DFT results

r²SCAN + SOC run on orthorhombic CoZnSn (Cmcm, #63) finished: orbital moment of Co for c-axis magnetisation = 0.052 Bohr magnetons
r²SCAN+rVV10 run on Rb2Ca2USe6 (C2/m) finished: density of states effective mass for electrons = 31 m0, conduction-band effective DOS at room temperature = 4.3e+21 per cm³, spacing of the two lowest CBs = 0.27 eV, mh = 2.6 m0, valence-band density-of-states effective mass = 3.1 m0, NV (300 K) = 1.4e+20 per cm³
r²SCAN+rVV10 run on trigonal EuMg2Bi2 (P-3m1, #164) finished: unsigned on-site spin magnetic moment (Eu, w/ SOC) = 6.92 Bohr magnetons
r²SCAN+SOC run on Y3Ag2Al (P-3m1) finished: cell volume per atom = 23.8 Å³/atom
AM05 run on Zr2NiGe2 (C2/m) finished: density of states within about 0.4 eV of the Fermi energy = 0.532 states/eV per atom
DFT-PBEsol run on orthorhombic Mg3RhSn (Cmcm, #63), (111) surface finished: WF = 3.67 eV
rev-vdW-DF2 run on monoclinic Sr2Ag3In (Cm, #8), pressure: 2 GPa finished: density of states within about 0.2 eV of the Fermi energy = 0.580 states/eV per atom
r²SCAN+rVV10 run on monoclinic Pt5Bi8I3 (C2/m, #12) finished: free-carrier plasma frequency = 2.21 eV, rms band velocity at the Fermi level = 4.70 ×10⁵ m/s, ρ0 × λ = 50.1 ×10⁻¹⁶ Ω m², minimum plasma frequency = 1.21 eV, maximum Drude plasma frequency = 3.22 eV, product of resistivity and electron mean free path along the most favourable axis = 25.5 ×10⁻¹⁶ Ω m²
DFT-r2SCAN run on Rb4SiCN4 (C2/m), on the lattice of K4SiCN4 finished: frequency of the lowest Γ-point optical mode (negative values denote imaginary frequencies) = 32.36 1/cm, orientationally averaged electronic relative permittivity εr,∞ = 3.118, directionally averaged long-wavelength refractive index = 1.766
DFT-HSE06 run on trigonal BiPt2Se3 (P-3m1, #164) finished: calculated bandgap energy = 0.00 eV
DFT-r2SCAN run on orthorhombic Fe3Ni3Pt2 (Pmmm, #47) finished: Fe–Ni nearest-neighbor distance = 2.58 Å, Ni–Pt nearest-neighbor distance = 2.58 Å
DFT-HSE06 run on SrRu2O6 (P63/mcm) finished: calculated lowest direct bandgap = 2.43 eV; vs experimental value: SrRu2O6 (P-31m): band gap = 0.4 eV (single crystal, 10 K, Ru L3 RIXS)